At the r2SCAN level, intermetallic Sr3Zn4Ga2 in C2/m shows an elastic constant C44 of 30.4 GPa, an elastic constant C55 of 15.2 GPa, an elastic constant C66 of 22.1 GPa, an elastic constant C15 of -1.3 GPa, an elastic constant C25 of 6.5 GPa and an elastic constant C35 of -7.3 GPa.

According to r²SCAN+rVV10, a film of orthorhombic BaAg2(121) on anti-ThCr2Si2-type Gd2BiO2(101) has an ideal work of separation of 1.04 J/m^2, a shortest distance across the interface of 2.63 Å and an interfacial contact potential of -1.00 eV.

At the Boltzmann equation in r²SCAN, with Si's mass set to 118.7 level, chalcopyrite MgSiAs2 (temperature: 300, mass of: Si, mass: 118.7) shows an orientation-averaged phonon thermal conductivity at 300 K from the Boltzmann transport equation using r²SCAN and a modified mass for one element of 14.98 W/m·K, a largest principal value of the r2SCAN BTE lattice thermal conductivity tensor at 300 K with the mass of one element artificially altered of 15.87 W/m·K, a r2SCAN BTE phonon thermal conductivity κph in the direction of poorest heat conduction at 300 K, with one element assigned a different mass of 14.53 W/m·K, a r2SCAN-BTE phonon thermal conductivity anisotropy factor (highest/lowest direction) at 300 K after changing the atomic mass of one element of 1.09, an orientationally averaged lattice thermal conductivity κl at 300 K with monoisotopic elements and mass substitution on one species (Peierls–Boltzmann equation, r2SCAN) of 15.21 W/m·K and a mean phonon Γ/ω at 300 K (r2SCAN BTE, atomic mass of one species altered) of 0.60 %.

At the PBEsol level, Sc2ZrZn in P4/mmm shows a lowest ω_opt(Γ) (< 0 if imaginary) of 123.8 cm⁻¹, a phonon-limited in-plane resistivity ρab at 300 K of 63.24 μΩ·cm, a phonon-induced electrical resistivity in the c direction at 300 K of 84.05 μΩ·cm, an electron-phonon coupling constant λ of 0.798 and an electron MFP at 300 K of 2.417 nm.

At the r2SCAN level, ordered YHf0.75Zr0.25As in C2/m shows a lowest ω_opt(Γ) (< 0 if imaginary) of 13.26 cm⁻¹.

At the r²SCAN+rVV10 level, CaZn2(BO3)2 in P-3 shows an ab-plane effective electron mass of 0.57 m_e and an electron effective mass along [001] of 0.71 m_e.

According to LDA, Zr3VN4 in Pm-3m (remark: not the ground state) has a net magnetic moment μ of 0.22 μ_B/atom.

At the r2SCAN level, Y2H4S in R-3m shows a splitting of the top two valence bands of 1.97 eV.

According to r2SCAN, Ni15GaGe4 (nickel gallium germanide) in P4/mmm has a ρλ product along the least favorable axis of 47.3 ×10⁻¹⁶ Ω m² and a spin polarization of the current of 27 %.

At the r²SCAN+rVV10 level, Mg2In2Se5 in P-3m1 (at 300 K) shows a κL of 3.6 W/m·K, a kL (no isotope scattering) of 3.6 W/m·K, a lattice contribution to the thermal conductivity with 100 nm grains of 2.5 W/m·K, a lattice heat diffusivity of 2.3 mm²/s, a heat capacity at constant volume (Cv) of 1.54 MJ/(m³ K) and a Cv-weighted anharmonic phonon linewidth as % of frequency of 3.5.

At the HSE06 level, Ni3SeO6 in R3 (temperature: 300, grain: 20) (remark: without scattering by spins) shows a lattice thermal conductivity along the most conductive direction at 300 K from the Boltzmann transport equation with HSE06 of 12.42 W/m·K, a directionally averaged lattice thermal conductivity κL of the isotopically pure crystal at 300 K from the HSE06 phonon BTE of 12.46 W/m·K, a κL along a at 300 K (HSE06, BTE) of 12.42 W/m·K, a phononic thermal conductivity κph parallel to the crystallographic b axis at 300 K from the BTE at the HSE06 level of 12.42 W/m·K and a HSE06 κph(300 K) along the crystallographic c axis from the Peierls–Boltzmann equation of 11.90 W/m·K.

According to PBEsol+D3(BJ), Bi3AsS2Te4 in R3m has a calculated band gap Eg of 0.27 eV.

At the HSE06 + spin-orbit coupling level, p-type conduction in NaBeSb (sodium beryllium antimonide) in P63/mmc shows a Seebeck coefficient at 300 K and a carrier concentration of 1e+18 cm⁻³ of 414 μV K⁻¹, a Seebeck coefficient at 300 K and a carrier concentration of 1e+19 cm⁻³ of 223 μV K⁻¹, a Seebeck coefficient at 300 K and a carrier concentration of 1e+20 cm⁻³ of 82 μV K⁻¹ and a Seebeck coefficient at 300 K and a carrier concentration of 1e+21 cm⁻³ of 27 μV K⁻¹.

At the r²SCAN shifted to the HSE06 gap level, Dy3GaS6 in Cmc21 shows an index of refraction along a at a wavelength of 589 nm of 2.57, a n (E ∥ b, λ = 589 nm) of 2.52 and an index of refraction for c-polarized light (589 nm) of 2.57.

According to AK13, ordered PbZnSe0.5Te1.5 in P-4m2 has a hole eff. mass (directional harmonic avg.) of 0.705 m_e and a median of the optical transition energies of 4.204 eV.

According to r²SCAN+rVV10, a film of cubic Mo3Si(111) on hexagonal InN(10-10) (remark: this method failed a lab check: work of separation) has an ideal work of separation of 3.50 J/m^2.

At the r2SCAN level, Sc3Rh2Ge4 (scandium rhodium germanide) in C2/m shows a reflectivity at 450 nm of 50 %, a reflectivity at 550 nm of 50 %, a reflectivity at 633 nm of 51 % and a reflectivity at 650 nm of 51 %.

According to PET-OMAD-S+D3(BJ) (machine-learned potential), CsK4H5 in C2/m has an arithmetic mean of the Voigt and Reuss shear moduli of 10.09 GPa, a Hill-averaged Young's modulus of 24.20 GPa, a Voigt-Reuss-Hill Poisson ratio ν_VRH of 0.200, a longitudinal sound speed in the polycrystalline material of 3.485 km/s, a transverse sound velocity vt of the polycrystalline aggregate of 2.135 km/s and a Debye characteristic temperature from elastic data of 250.1 K.

According to r2SCAN, intermetallic SrPdAu4 in Amm2 has a DOS within ~0.4 eV of EF of 0.265 states/eV per atom.

According to r2SCAN, intermetallic Ba2Cu3Au in Fmmm has a real part ε1 of the complex permittivity for 633 nm light of -3.9 and an Im(ε) at 633 nm of 13.

According to r²SCAN+rVV10, a film of orthorhombic SrZrO3(001) on tetragonal AlInP2(100) [zincblende (110)] has an ideal work of separation of 1.89 J/m^2, a shortest distance across the interface of 1.77 Å and an interface dipole barrier of -1.63 eV.

According to r2SCAN, Sc2PtSi2 (scandium platinum silicide) in P4/mbm has an imaginary part of the dielectric constant due to interband transitions at 3 eV of 17 and an imaginary part of the dielectric constant due to interband transitions at 5 eV of 9.2.

According to r²SCAN with HSE06 band edges, a strontium-for-silver substitution in Ca2AgBiS4 (calcium silver bismuth sulfide) in Fmm2 has a donor level (0/+) above Ev of 1.31 eV and a donor level (0/+) below Ec of 0.00 eV.

According to r²SCAN+rVV10, Cs2PdTeS in Imm2 has an electron DOS mass mde of 3.3 m_e, a 300 K effective density of conduction-band states NC of 1.5e+20 cm⁻³, an energy separation to the next conduction band of 1.84 eV, a hole effective mass of 1.3 m_e, a mh* (DOS) of 1.7 m_e and an effective valence band density of states (300 K) of 5.6e+19 cm⁻³.

According to r²SCAN+rVV10 shifted to the HSE06 gap, PaOI in R-3m has an ordinary refractive index at 589 nm of 2.81 and an index of refraction for c-polarized light (589 nm) of 1.60.

According to HSE06, LaIrF6 (lanthanum iridium fluoride) in Fm-3m has a calculated band gap Eg of 4.45 eV.

According to r2SCAN, MnCoSi2 (manganese cobalt silicide) in P21 has a net magnetic moment μ of 0.51 μ_B/atom.

At the r²SCAN+rVV10 level, KGdTe2 in R-3m shows a Gd spin moment magnitude (with SOC) of 7.00 μB.

According to r2SCAN, Ca2ZnMoN4 in Pmn21 (remark: signs depend on the cell's orientation) has a linear electro-optic coefficient r33 of 1.89 pm/V, a linear electro-optic coefficient r23 of -0.83 pm/V, a linear electro-optic coefficient r42 of -0.51 pm/V, a linear electro-optic coefficient r13 of -0.44 pm/V and a linear electro-optic coefficient r51 of -0.38 pm/V.

At the PBEsol level, WP2 (tungsten phosphide) in C2/m (-3% uniaxial deformation along [100]) (remark: without LO-TO splitting) shows a maximum zone-center phonon frequency (no LO-TO splitting) of 527 cm⁻¹. Experiment gives unstrained WP2 (C2/m) a highest zone-centre phonon of 508 cm⁻¹ (single crystal, Raman scattering).

According to r²SCAN+rVV10 with HSE06 band edges, rhombohedral MgTiO3(01-12) grown on stannite-type Cu2CdSnTe4(101) has a valence-band offset (film minus the substrate) of -3.59 eV and a conduction-band offset (film minus the substrate) of 1.17 eV.

At the r2SCAN level, intermetallic LaMgRuIn3 in Pmma shows an elastic constant C11 of 90.1 GPa, an elastic constant C12 of 55.5 GPa, an elastic constant C13 of 56.0 GPa, an elastic constant C22 of 103 GPa, an elastic constant C23 of 57.1 GPa and an elastic constant C33 of 106 GPa.